{"compound": "Sr2OI2", "space_group": "Ibam, orthorhombic", "method": "r²SCAN+rVV10 shifted to the HSE06 gap", "RI at 589 nm (along a)": 1.99, "nb(589 nm)": 2.01, "index of refraction for c-polarized light (589 nm)": 1.99}
{"compound": "Sr4SBr6", "space_group": "P4_2/nmc, tetragonal", "method": "r²SCAN+rVV10 shifted to the HSE06 gap", "real part of the refractive index at 589 nm with the electric field perpendicular to c": 1.85, "index of refraction for c-polarized light (589 nm)": 1.84}
{"compound": "Cd(NO3)2·4H2O", "space_group": "Fdd2, orthorhombic", "method": "r²SCAN+rVV10 shifted to the HSE06 gap", "RI at 589 nm (along a)": 1.64, "nb(589 nm)": 1.65, "index of refraction for c-polarized light (589 nm)": 1.54}
{"compound": "Ag3Na3P2", "space_group": "R-3m, rhombohedral", "method": "r²SCAN shifted to the HSE06 gap", "real part of the refractive index at 589 nm with the electric field perpendicular to c": 4.45, "index of refraction for c-polarized light (589 nm)": 3.40}
{"compound": "CuNbS3", "space_group": "R-3", "method": "DFT (PBEsol)", "remark": "doubtful: two programs disagree under PBEsol", "index of refraction at 589 nm": 2.623}
{"compound": "RuOF3", "space_group": "P212121", "method": "r²SCAN shifted to the HSE06 gap", "RI at 589 nm (along a)": 2.48, "nb(589 nm)": 3.62, "index of refraction for c-polarized light (589 nm)": 2.66}
{"compound": "Sr2CaIrO6", "space_group": "I4/m", "method": "r²SCAN shifted to the HSE06 gap", "real part of the refractive index at 589 nm with the electric field perpendicular to c": 2.74, "index of refraction for c-polarized light (589 nm)": 2.96}
{"compound": "Cs2PbBrCl3", "space_group": "I4mm", "method": "r²SCAN+rVV10 shifted to the HSE06 gap", "real part of the refractive index at 589 nm with the electric field perpendicular to c": 1.89, "index of refraction for c-polarized light (589 nm)": 1.85}
{"compound": "C6H8MnN8O4", "space_group": "Pnnm, orthorhombic", "method": "r²SCAN+rVV10 shifted to the HSE06 gap", "RI at 589 nm (along a)": 1.74, "nb(589 nm)": 1.66, "index of refraction for c-polarized light (589 nm)": 1.49}
{"compound": "Tl3CsCl4", "space_group": "Cmmm, orthorhombic", "method": "r²SCAN shifted to the HSE06 gap with spin–orbit coupling", "RI at 589 nm (along a)": 2.03, "nb(589 nm)": 2.04, "index of refraction for c-polarized light (589 nm)": 2.04}
{"compound": "C6H14N4O8S2", "space_group": "Cc, monoclinic", "method": "r²SCAN+rVV10 shifted to the HSE06 gap", "refractive index n for 589 nm light polarised almost normal to the a–b plane": 1.60, "real part of the refractive index at 589 nm with the electric field 3° off the a axis": 1.79, "nb(589 nm)": 1.81}
{"compound": "MnFr2Cl5", "space_group": "I4mm, tetragonal", "method": "r²SCAN+U+rVV10 shifted to the HSE06 gap", "real part of the refractive index at 589 nm with the electric field perpendicular to c": 1.98, "index of refraction for c-polarized light (589 nm)": 1.77}
{"compound": "SrGa2P2", "space_group": "R-3m", "method": "r²SCAN shifted to the HSE06 gap", "real part of the refractive index at 589 nm with the electric field perpendicular to c": 3.66, "index of refraction for c-polarized light (589 nm)": 4.04}
{"compound": "CsClO3", "space_group": "R3m", "method": "r²SCAN shifted to the HSE06 gap", "real part of the refractive index at 589 nm with the electric field perpendicular to c": 1.69, "index of refraction for c-polarized light (589 nm)": 1.54, "experiment": "refractive index 1.587 (powder, at 589 nm, in the basal plane, grain immersion in white light), refractive index 1.508 (powder, at 589 nm, along c, grain immersion in white light)"}
{"compound": "Ag5LiBr6", "space_group": "P3m1, trigonal", "method": "r²SCAN+rVV10 shifted to the HSE06 gap", "real part of the refractive index at 589 nm with the electric field perpendicular to c": 2.06, "index of refraction for c-polarized light (589 nm)": 2.12}
{"compound": "C4H6ClCuN10", "space_group": "P2/c, monoclinic", "method": "r²SCAN+rVV10 shifted to the HSE06 gap", "index of refraction for c-polarized light (589 nm)": 1.45, "nb(589 nm)": 1.31, "refractive index at 589 nm normal to the bc plane": 2.01}
{"compound": "Cs2BO3", "space_group": "P63/mmc", "method": "r²SCAN shifted to the HSE06 gap", "real part of the refractive index at 589 nm with the electric field perpendicular to c": 3.31, "index of refraction for c-polarized light (589 nm)": 1.58}
{"compound": "HgCaTl2F6", "space_group": "P-1, triclinic", "method": "r²SCAN shifted to the HSE06 gap", "real part of the refractive index at 589 nm with the electric field 25° off the a axis": 1.79, "refractive index for 589 nm light polarised at an angle of 38° to the b-axis": 1.80, "principal index of refraction at λ = 589 nm with vibration direction 39° from c": 1.81}
{"compound": "CdNiTe2O6", "space_group": "P1, triclinic", "method": "r²SCAN+U shifted to the HSE06 gap", "refractive index at 589 nm normal to the ac plane": 2.17, "real part of the refractive index at 589 nm with the electric field 3° off the a axis": 2.26, "principal index of refraction at λ = 589 nm with vibration direction 4° from c": 2.27}
{"compound": "Nd2Ta2O7Cl2", "space_group": "C2/m", "method": "r²SCAN shifted to the HSE06 gap", "principal index of refraction at λ = 589 nm with vibration direction 35° from c": 2.10, "real part of the refractive index at 589 nm with the electric field 12° off the a axis": 2.12, "nb(589 nm)": 2.14}
{"compound": "PtY2Rb2O6", "space_group": "C2/m, monoclinic", "method": "r²SCAN shifted to the HSE06 gap", "refractive index n for 589 nm light polarised almost normal to the a–b plane": 1.85, "real part of the refractive index at 589 nm with the electric field 3° off the a axis": 2.00, "nb(589 nm)": 2.01}
{"compound": "C24H18N6", "space_group": "P-1, triclinic", "method": "r²SCAN+rVV10 shifted to the HSE06 gap", "real part of the refractive index at 589 nm with the electric field 16° off the a axis": 0.95, "principal index of refraction at λ = 589 nm with vibration direction 36° from c": 2.05, "refractive index for 589 nm light polarised at an angle of 38° to the b-axis": 4.17}
{"compound": "HfTiO4 (hafnium titanate)", "space_group": "Cmmm, orthorhombic", "method": "r²SCAN shifted to the HSE06 gap", "RI at 589 nm (along a)": 2.29, "nb(589 nm)": 2.21, "index of refraction for c-polarized light (589 nm)": 2.40, "experiment": "HfTiO4 (orthorhombic, Pbcn): refractive index 2.2 (film, at 550 nm, annealed, XPS Hf:Ti 0.38:0.62)"}
{"compound": "Ag2TeCl6", "space_group": "R-3, rhombohedral", "method": "r²SCAN shifted to the HSE06 gap with spin–orbit coupling", "real part of the refractive index at 589 nm with the electric field perpendicular to c": 2.39, "index of refraction for c-polarized light (589 nm)": 2.27}